Computed values

According to GGA-PBEsol, orthorhombic Mg$_{2}$Pd$_{2}$Al intermetallic (#71) (+1% uniaxial deformation along [001]) has a density of states within about 0.2 eV of the Fermi energy of 0.378 states/eV per atom, a strain energy per atom of 0.400 meV per atom and a tension-positive uniaxial stress of 0.825 GPa. According to r2SCAN meta-GGA, hexagonal Ni$_{2}$ZrSb (nickel zirconium antimonide) (#194) has a u$_{rms}$,∥c(Ni, 298 K) of 0.096 Å, a 298 K rms displacement ⟨u_⊥c²⟩^(1/2) of nickel atoms of 0.083 Å, a u$_{rms}$,∥c(Zr, 298 K) of 0.066 Å, a 298 K rms displacement ⟨u_⊥c²⟩^(1/2) of zirconium atoms of 0.072 Å, a u$_{rms}$,∥c(Sb, 298 K) of 0.079 Å and a 298 K rms displacement ⟨u_⊥c²⟩^(1/2) of antimony atoms of 0.069 Å. At the r2SCAN meta-GGA level, the neutral point defect V$_\text{Al}$ in orthorhombic Dy$_{2}$AlS (dysprosium aluminum sulfide) (#63) (at the Al-rich extreme) shows an E$_{f}$ of 1.65 eV. According to GGA-PBEsol, the (110) surface of TaV5W4 (P4/mmm) (8.7 Å film) has a calculated band gap of 0.00 eV. At the HSE06 hybrid DFT level, orthorhombic K$_{4}$Li$_{2}$AlGaP$_{4}$ (#23) (at 8 GPa) shows a calculated band gap of 2.71 eV. At the r2SCAN meta-GGA level, tetragonal cadmium germanium nitride (CdGeN$_{2}$) (#122) shows a highest longitudinal-optic (LO) polar mode frequency of 809 cm⁻¹. At the r2SCAN meta-GGA level, orthorhombic Zr$_{3}$PdPt$_{2}$ZnIn$_{2}$ (#38) shows a second-order elastic constant C$_{44}$ of 67.0 GPa, a second-order elastic constant C$_{55}$ of 78.7 GPa and a second-order elastic constant C$_{66}$ of 75.9 GPa. At the r2SCAN+U level, monoclinic NiFe$_{2}$(PO$_{4}$)$_{2}$ (#14) (T = 300 K) shows a third-order anharmonic force in classically sampled thermal configurations as a percent of the harmonic force of 13, a percentage of the inverse lifetime of heat-carrying phonons due to four-phonon collisions of 6 and a coherences' conductivity κ$_{C}$ as a percentage of total lattice thermal conductivity of 6. At the r2SCAN+DMFT at 600 K with a fixed double counting level, monoclinic ScZr$_{3}$Fe$_{3}$RuSn$_{4}$ (#6) (double counting: fixed, bands: r2scan, kelvin: 600) shows a spectral weight on magnetic ions normalised to the total at the poorer edge of the DMFT energy gap, assigned 0 if there is no gap or a broad band sets it of 0.00 %. At the HSE06 hybrid DFT level, monoclinic Na$_{2}$SnH$_{2}$F$_{8}$ (#12) shows a calculated direct band gap of 7.85 eV, a calculated SOC-corrected band gap of 7.80 eV and a calculated SOC-corrected minimum direct gap of 7.85 eV. According to PET-OMat-S (machine-learned potential), Hf2ZrCrN4 (Pmmm) has a lowest Γ-point phonon frequency excluding acoustic modes (imaginary reported as negative) of 108.7 cm⁻¹. At the r2SCAN meta-GGA level, Mg7Zn3 (C2/m) shows a hyperbolic spectral bandwidth Δ(ħω) of 0.00 eV and an absorptive part ε$_{2}$ of the interband dielectric function averaged from 800 to 2500 nm of 66. At the r2SCAN meta-GGA level, rhombohedral zinc(II) selenide (ZnSe) (#160) shows a B/G of 2.17, a speed of longitudinal sound waves of 4.46 km s⁻¹, a shear wave velocity of 2.38 km s⁻¹, an average sound velocity of 2.66 km s⁻¹, a Debye characteristic temperature of 280 K and a glass limit of κ$_{lat}$ of 0.64 W/m·K. Experimentally, ZnSe (F-43m) has a longitudinal speed of sound of 4.37 km/s, a transverse speed of sound of 2.46 km/s and a Debye temperature of 273 K (from elastic constants, from measured elastic constants). At the HSE06+BSE level, triclinic Cs$_{3}$KH$_{4}$O$_{4}$ (#1) shows a n at 589 nm including e–h interaction of 1.784. According to r2SCAN meta-GGA, TaWMo2 (P4/mmm) has a n(Ta 5d) per atom summed over filled states of 3.9, a centre of gravity of the occupied Ta 5d states with respect to the Fermi energy of -2.37 eV, a n(W 5d) per atom summed over filled states of 4.8, a centre of gravity of the occupied W 5d states with respect to the Fermi energy of -2.76 eV, a n(Mo 4d) per atom summed over filled states of 5.3 and a centre of gravity of the occupied Mo 4d states with respect to the Fermi energy of -2.50 eV. At the r2SCAN meta-GGA level, tetragonal LaNiGa$_{3}$ intermetallic (#107) shows a plasma energy ħω_p along a of 4.9 eV and a c-axis plasma frequency of 4.6 eV.